triclinic FrSb₂Te₄ in P1̄ was studied in r2SCAN+rVV10, where its energy above the convex hull equals 0.0 meV per atom, its density equals 6.16 g/cm³ and its spin-orbit-corrected formation energy per atom equals -0.405 eV per atom. Within HSE06, CaCrO3 in Pnma is found to have a computed VBM–CBM gap of 2.1 eV. Within r2SCAN, monoclinic GaZn₂Sr₈ in C2/m is found to have a worst-axis ρ0λ of 67.1 ×10⁻¹⁶ Ω m² and a degree of spin polarization of the current of -92 %. Within r2SCAN+rVV10, monoclinic CsSbCl₄ in C2/m is found to have a heat of formation of -1.6 eV per atom. Within SCAN+rVV10, a (100) slab of tetragonal AgRh₂Zr₂ in P4/mbm (11.2 Å thick layer) (remark: doubtful) is found to have a mean density of states in a window of roughly ±0.2 eV centred on EF of 0.799 states/eV per atom. orthorhombic Th₂RbSe₆ in Immm was studied in r2SCAN+rVV10, where its computed VBM–CBM gap equals 0.0 eV. Within r2SCAN, monoclinic W₄Ti in C2/m is found to have a worst-axis ρ0λ of 12.1 ×10⁻¹⁶ Ω m². Within MS0, BaMg2Pb3S6 in C2/m (remark: doubtful: it includes the strain energy of another functional's geometry) is found to have a heat of formation of -1.1 eV per atom. Within HSE06, triclinic MoDyO₄Br in P1̄ (remark: 4f levels left out) is found to have a computed VBM–CBM gap of 2.9 eV. Within r2SCAN, hexagonal Zn₃RbF₉ in P6/mmm is found to have an imaginary part of the interband dielectric function at 0.5 eV of 11, an imaginary part of the interband dielectric function at 0.75 eV of 2.6, an imaginary part of the interband dielectric function at 1 eV of 2.9, an imaginary part of the interband dielectric function at 1.25 eV of 1.5, an imaginary part of the interband dielectric function at 1.5 eV of 0.27 and an imaginary part of the interband dielectric function at 2 eV of 1.4. Within r2SCAN+rVV10, delta-germanium(IV) sulfide (for T = 300 K) is found to have a κph of 1.9 W m⁻¹ K⁻¹, an isotopically pure κph of 1.9 W m⁻¹ K⁻¹, a κL at 100 nm grain size of 1.4 W m⁻¹ K⁻¹, a thermal diffusivity α (lattice only) of 1.3 mm²/s, a CV per unit volume of 1.51 MJ/(m³ K) and a heat-capacity-weighted anharmonic linewidth-to-frequency ratio in percent of 0.77. tetragonal HfY₄N₅ in I4 was studied in r2SCAN, where its bulk modulus equals 181 GPa. Within r2SCAN+rVV10 with HSE06 band edges, trigonal Ta₂C(0001)/cuprite Cu₂O(111) (remark: this method failed a lab check: a barrier's change between two metals on one substrate) is found to have a Schottky barrier height for electrons of 0.614 eV and a Schottky barrier height for holes of 1.34 eV. Within HSE06, tetragonal VCrGaO₆ in P4₂nm is found to have a computed VBM–CBM gap of 1.5 eV. Within r2SCAN, trigonal Ag₃Pd₂Ca₄ in P3̄m1 is found to have a N_3d(EF) of Ca in states/(eV·Ca atom) of 0.37, a N_4d(EF) of Pd in states/(eV·Pd atom) of 0.094 and a N_4d(EF) of Ag in states/(eV·Ag atom) of 0.027. Within r2SCAN+rVV10, K4PbCl6 in R-3c is found to have an energy above the convex hull of 32 meV per atom, a cohesive energy of the solid of 3.37 eV per atom, a density of 2.91 g/cm³ and a spin-orbit-corrected formation energy per atom of -2.015 eV per atom. As measured, Al2(C8H22N2)(PO4)2F2 (P-1) has a volume of 9.65 Å³/atom (293 K, diffraction). Within r2SCAN+D4, triclinic Al₂(C₈H₂₂N₂)(PO₄)₂F₂ in P1̄ is found to have a volume per atom of 9 Å³ per atom. tetragonal bismuth oxysulfide in I4/mmm was studied in r2SCAN, where its slope of ω(P) for the highest-energy phonon equals 5.9 cm-1/GPa, its −∂ln ν/∂ln V for the topmost phonon mode equals 1.17, its min. Grüneisen γ (modes ≥ 50 cm-1) equals 0.75 and its bulk modulus equals 91 GPa. Within r2SCAN, cubic BiCu₆Y₁₂ in Im3̄ is found to have a Bi 6p orbital occupancy per atom of 3.9 and a centroid of the occupied Bi 6p PDOS (EF = 0) of -3.20 eV. Within PBEsol, tetragonal U₂AsPS₂ in P4/nmm (2:2 superlattice) is found to have a density of 9.691 g/cm³, a ⟨dNN⟩ of 2.697 angstrom, an a of 3.759 angstrom, a lattice constant c of 31.34 angstrom, an average bond length from As to its 8 closest atoms of 2.829 angstrom and an average bond length from P to its 8 closest atoms of 2.767 angstrom. Within r2SCAN, AuBe5-type Ni₅U is found to have a 450 nm reflectance of 58 %, a 550 nm reflectance of 63 %, a 633 nm reflectance of 61 % and a 650 nm reflectance of 60 %. Within r2SCAN+rVV10, HfO₂-SiO₂-Al₂O₃-Y₂O₃ glass (molar ratio 39.7:32.1:14.1:14.1) (remark: a learned potential made the glass) is found to have a high-frequency dielectric constant of 3.43 and an εs of 12.9. Within r2SCAN, monoclinic CuHgO in P2₁/m is found to have a density of 9.002 g/cm³, a ⟨dNN⟩ of 2.055 angstrom, an a of 5.875 angstrom, a unit-cell edge length b of 6.493 angstrom, a lattice constant c of 6.098 angstrom and a conventional unit-cell parameter β of 117.3 degrees. Within r2SCAN+rVV10, AgMg(110) on PtCoO2(01−12) (delafossite structure) (remark: this method failed its lab check) is found to have an interfacial cleavage energy of 2.25 J/m2, a work of adhesion (capped at twice the metal surface energy) of 2.18 J/m2 and a contact angle (CA) of 0 degrees.